{"formula": "SbSiTe₃", "sg": "R-3", "xc": "DFT-HSE06", "computed Eg (direct) [eV]": 1.13, "computed Eg (with SOC) [eV]": 0.85, "measured": "band gap 0.6 eV (powder, optical absorption edge)"}